compound; symmetry; case; method; electronic heat capacity coefficient γ [mJ/(mol K²)]; expt.
Ru2CoNi; P-6m2; (11-20) surface, 3.9 Å film; PBEsol+DMFT; 58.04; -
CuO₄Y₂; I4/mmm; -; PBEsol+DMFT; 3.626; -
rutile vanadium dioxide (VO2); -; applied [110]–[001] shear of +3.6%; PBEsol+DMFT; 21.582; -
CoNi2Ga; P4/mmm; -; PBEsol+DMFT; 76.56; -
Nb2Mn3Al; P4/mmm; -; PBEsol+DMFT; 54.672; -
CoHfIn₅; P4/mmm; -; PBEsol+DMFT; 9.541; -
NiS₄W; P2/c; -; PBEsol+DMFT; 9.888; -
GeNiTe₂; P4/nmm; -; PBEsol+DMFT; 5.616; -
Co₆NiPd; Pmm2; -; PBEsol+DMFT; 145.68; -
1T-palladium ditelluride (PdTe2); -; uniaxial [112̄0] strain of +1%; PBEsol+DMFT; 3.534; PdTe2 (P-3m1): Sommerfeld coefficient 6 mJ/(mol K²) (from 0.4 to 3 K, from the normal state's heat capacity, on a single crystal)
CaFeSi₂; Cmcm; at the lattice parameters of CaFeGe₂; PBEsol+DMFT; 21.376; -
Co₆Ge₄Pt; P3m1; -; PBEsol+DMFT; 62.03; -
BaRu2O6; Pbam; -; PBEsol+DMFT; 19.449; -
AlAs₂LaNi₂; P3̄m1; -; PBEsol+DMFT; 1.488; -
InPd₂Pt₃; Fddd; at a pressure of 2.5 GPa; PBEsol+DMFT; 8.604; -
CuS₄V₂; Imm2; at a pressure of 5 GPa; PBEsol+DMFT; 15.092; -